C₂₆H₃₂Cl₂MnN₄O₂ (P1̄); r2SCAN with spin–orbit coupling; spin magnetization μ₀M: 0.10 T
KPrP₄O₁₂ (C2/c); HSE06 hybrid DFT (remark: 4f levels left out); calculated Eg (direct): 7.41 eV
SrCuIrO₆ (C2); r2SCAN meta-GGA; atomic volume: 13.5 Å³ per atom
double perovskite Sr₂AlNbO₆, +1% biaxial strain parallel to (001); DFT (PBEsol) (remark: without LO-TO splitting); highest-frequency Γ mode without LO–TO splitting: 825 cm-1
Ca₂RhGa₇ (P4̄m2); r2SCAN meta-GGA; intraband plasma frequency: 4.75 eV; square root of the mean-square Fermi velocity: 6.70 ×10⁵ m/s; ρλ: 15.6 ×10⁻¹⁶ Ω m²; minimum plasma energy ħω_p: 2.97 eV; maximum plasma energy ħω_p: 5.43 eV; resistivity–mean free path product along the best axis: 12.2 ×10⁻¹⁶ Ω m²
CrPt₆Zn (P4/mmm); r2SCAN meta-GGA; occupation n_3d per Cr atom: 4.9; chromium 3d band centre (filled states only, Fermi level at zero): -2.19 eV; occupation n_5d per Pt atom: 9.0; platinum 5d band centre (filled states only, Fermi level at zero): -3.55 eV; occupation n_3d per Zn atom: 10; zinc 3d band centre (filled states only, Fermi level at zero): -7.23 eV
Rh2MnSi (Fm-3m); r2SCAN meta-GGA; slope of ln(magnetic moment) vs. ln(volume): 0.19; B: 227 GPa
Mn₃TiO₈ (P6₃mc), 300 K; r2SCAN+U; lattice thermal conductivity κL: 22 W/(m·K); lattice thermal conductivity κl in the absence of isotopic disorder: 22 W/(m·K); lattice thermal conductivity at a grain size of 100 nm: 9.7 W/(m·K); lattice contribution to the thermal diffusivity: 7.9 mm²/s; CV/V: 2.78 MJ/(m³ K); heat-capacity-weighted relative anharmonic linewidth (% of phonon frequency): 0.80
RhSbSe (P2₁3); r2SCAN meta-GGA; thermal-expansion term (dE_g/dT)_TE at 300 K: -0.03 meV/K; lattice expansion contribution to the zero-point renormalization of the band gap: -5 meV; thermal expansion (TE) correction to the static-lattice bandgap at 300 K: -11 meV
Na₂CuNbS₄ (P4̄2m); r2SCAN+rVV10 shifted to the HSE06 gap; n∞: 1.95; electronic dielectric constant: 3.80; real refractive index (589 nm): 2.06; optical anisotropy Δn in the long-wavelength limit: 0.196; optical birefringence at 589 nm: 0.240; reciprocal dispersive power: 11
Nb₄Pt (R3̄m); r2SCAN meta-GGA; atomic volume: 17.3 Å³ per atom
orthorhombic BaMgF₄(010) deposited on antiperovskite Sr₃BiN(110); r2SCAN+rVV10 with HSE06 band edges; valence band lineup (BaMgF₄ measured from Sr₃BiN): -7.50 eV; conduction band lineup (BaMgF₄ measured from Sr₃BiN): 1.24 eV
V2S3 (P21/m); r2SCAN meta-GGA; separation of the two highest valence bands in the VBM spin channel: 0.19 eV
cubic Mg₂Ge, +2% biaxial strain parallel to (111); HSE06 hybrid DFT; calculated E_gap: 0.42 eV [expt.: unstrained Mg2Ge (Fm-3m): band gap = 0.54 eV (polycrystal)]
BaCaO₂ (P4/mmm); DFT (PBEsol); θD^el: 399.9 K
Ba₂FeIr₃O₁₂ (R3̄m); r2SCAN meta-GGA; occupation n_2p per O atom: 4.9; oxygen 2p band centre (filled states only, Fermi level at zero): -3.88 eV
Mn₂Ge (P6₃/mmc), +1% biaxial strain parallel to (0001); rev-vdW-DF2; magnetic moment per atom: 1.43 μB/atom
CaNiC2 (Amm2); r2SCAN meta-GGA; CIELAB lightness L*: 70; CIE a*: -2; b* (CIELAB color): 7; chroma C*: 7
CdZnSe₂ (Pmn2₁), substitutional Li on the Cd site, at the chemical potential limit most favorable to the defect; r2SCAN+rVV10 with HSE06 band edges; defect formation energy at the valence band maximum (q = +1): 1.25 eV; defect formation energy at the valence band maximum (q = 0): 0.93 eV; defect formation energy at the valence band maximum (q = -1): 1.00 eV
Ba₂CuAu₃Sn₄ (P4̄m2); r2SCAN meta-GGA; CIELAB lightness L*: 75; CIE a*: 0.00; b* (CIELAB color): 1; chroma C*: 1
VWB2 (Amm2); r2SCAN meta-GGA; elastic modulus c44: 245 GPa; elastic modulus c55: 225 GPa; elastic modulus c66: 284 GPa
Ru2P (P-62m); r2SCAN meta-GGA (remark: elastically unstable); theoretical density: 9.80 g/cc [expt.: Ru2P (Pnma): density = 9.855 g/cm³ (x-ray)]
MgHfAgIn (P4mm); r2SCAN meta-GGA; average net Bader charge per Mg atom: 1.52 e; average net Bader charge per Hf atom: 1.02 e; average net Bader charge per Ag atom: -1.49 e; average net Bader charge per In atom: -1.05 e
VRuRh4 (Cmmm); r2SCAN meta-GGA; σ_abs/V for a small spherical nanoparticle in water at λ = 400–700 nm: 6.1 μm²/μm³; σ_abs/V for a small spherical nanoparticle in water at λ = 700–1350 nm: 1.7 μm²/μm³
La₂Fe₂AlSiC (Cm); DFT-LDA; near-Fermi-level density of states (DOS, window half-width ≈ 0.4 eV): 0.552 states/eV per atom
H₄NBr phase III, uniaxially strained by -0.75% along [100]; r2SCAN+D3(BJ); strain energy per atom: 0.048 meV per atom; applied uniaxial stress (σ > 0 for tension): -0.193 GPa
Ga₂AlAs₃ (P3m1), at a pressure of 4 GPa; DFT-LDA; calculated E_gap: 0.96 eV
Cd₇ZnTe₈ (F4̄3m), n-type conduction; HSE06 with spin–orbit coupling; thermopower S with 1e+18 carriers/cm³ at 300 K: -208 μV/K; thermopower S with 1e+19 carriers/cm³ at 300 K: -68 μV/K
NbSn₂S₆ (R3̄), two-dimensional structure, 2 monolayers; HSE06+D3(BJ); calculated E_gap: 0.00 eV
BaAg2P4 (Fddd); r2SCAN meta-GGA; distance between nearest phosphorus atoms: 2.16 Å; nearest-neighbour Ag–P distance: 2.55 Å; nearest-neighbour Ba–P distance: 3.26 Å
Hg₂ZnTe₃ (Cc); r2SCAN with spin–orbit coupling (remark: The undoped crystal's own electrons and holes change the coefficient by 10 μV/K or more up to 10¹⁹ per cm³ at 300 K, up to 10¹⁹ at 600 K and up to 10²⁰ at 900 K, and the second set's often at heavier doping and lower temperature too. Those values, of which some even have their sign reversed, hang on the gap, and on giving electrons and holes the same relaxation time. r2SCAN usually makes a gap too narrow. HSE06 gives these bands a gap of 0.38 eV); intrinsic Seebeck coefficient along the direction of highest electrical conductivity at 300 K: -68 μV/K; intrinsic Seebeck coefficient along the direction of highest electrical conductivity at 600 K: -65 μV/K; intrinsic Seebeck coefficient along the direction of highest electrical conductivity at 900 K: -63 μV/K; S (undoped, second-best conducting axis, 300 K): -71 μV/K; S (undoped, second-best conducting axis, 600 K): -70 μV/K; S (undoped, second-best conducting axis, 900 K): -69 μV/K
AgV₃O₈ (C2/m); r2SCAN meta-GGA (remark: elastically unstable); elastic modulus c44: 11.8 GPa; elastic modulus c55: 36.3 GPa; elastic modulus c66: 20.4 GPa; elastic modulus c15: 27.1 GPa; elastic modulus c25: 13.1 GPa; elastic modulus c35: 19.5 GPa